Laboratory data

BaSe (Fm-3m, 8 atoms per cell, powder, X-ray diffraction) by measurement -> conventional cell volume 286.2 Å³, or 35.77 Å³ per atom
Cu3As (P-3c1, 24 atoms per cell, diffraction) by measurement -> conventional cell volume 323.6 Å³, or 13.48 Å³ per atom
FeTiO3 (R-3, hexagonal axes, Z = 6) by measurement -> conventional cell volume 313.8 Å³, or 10.46 Å³ per atom
CsO2 (C11a, I4/mmm, 6 atoms per cell) by measurement -> conventional cell volume 145.9 Å³, or 24.31 Å³ per atom
Mn3O4 (tetragonally distorted spinel, I41/amd, 28 atoms per cell, ceramic, X-ray diffraction) by measurement -> conventional cell volume 314.6 Å³, or 11.23 Å³ per atom
Cu3As2O8 (P21/c, Z = 2, diffraction) by measurement -> conventional cell volume 295.5 Å³, or 11.37 Å³ per atom
K2GeI6O18 (R-3, hexagonal axes, 81 atoms per cell, diffraction) by measurement -> conventional cell volume 1224 Å³, or 15.11 Å³ per atom
LiAlO2 (α, R-3m, hexagonal axes, Z = 3) by measurement -> conventional cell volume 96.21 Å³, or 8.02 Å³ per atom
CsLiMo3O10 (Pnma, 60 atoms per cell, 296 K, diffraction) by measurement -> conventional cell volume 909.9 Å³, or 15.17 Å³ per atom
Ca(OH)2 (CdI2 type, P-3m1, Z = 1) by measurement -> conventional cell volume 54.8 Å³, or 10.96 Å³ per atom
CePt2 (Fd-3m, 24 atoms per cell, polycrystal, X-ray diffraction) by measurement -> conventional cell volume 461.9 Å³, or 19.25 Å³ per atom
BaCeO3 (Pnma, Z = 4, diffraction) by measurement -> conventional cell volume 342.2 Å³, or 17.11 Å³ per atom
Dy6Mn23 (Th6Mn23 type, Fm-3m, 116 atoms per cell) by measurement -> conventional cell volume 1925 Å³, or 16.59 Å³ per atom
LiCrO2 (R-3m, hexagonal axes, 12 atoms per cell, diffraction) by measurement -> conventional cell volume 105.2 Å³, or 8.76 Å³ per atom
Ag2C6O5N3H17S2 (P21, 70 atoms per cell, 173 K, diffraction) by measurement -> conventional cell volume 682.2 Å³, or 9.75 Å³ per atom
CeB4 (P4/mbm, 20 atoms per cell) by measurement -> conventional cell volume 212.5 Å³, or 10.63 Å³ per atom
NbSeF9 (R3, hexagonal axes, 132 atoms per cell, diffraction) by measurement -> conventional cell volume 2171 Å³, or 16.45 Å³ per atom
V3Pt (cubic, Pm-3n, 8 atoms per cell) by measurement -> conventional cell volume 111.1 Å³, or 13.89 Å³ per atom
K3Nb3B2O12 (P31m, Z = 1, diffraction) by measurement -> conventional cell volume 263.1 Å³, or 13.16 Å³ per atom
Fe (Im-3m, 2 atoms per cell, diffraction) by measurement -> conventional cell volume 23.67 Å³, or 11.84 Å³ per atom
Pr2Sn2O7 (cubic pyrochlore, Fd-3m, 88 atoms per cell, 300 K, powder XRD) by measurement -> conventional cell volume 1193 Å³, or 13.56 Å³ per atom
Co2VGa (Fm-3m, 16 atoms per cell, 298 K) by measurement -> conventional cell volume 193.7 Å³, or 12.11 Å³ per atom
FeIn2S4 (spinel, Fd-3m, 56 atoms per cell) by measurement -> conventional cell volume 1190 Å³, or 21.26 Å³ per atom
HfSn2 (P6422, Z = 3) by measurement -> conventional cell volume 198.8 Å³, or 22.09 Å³ per atom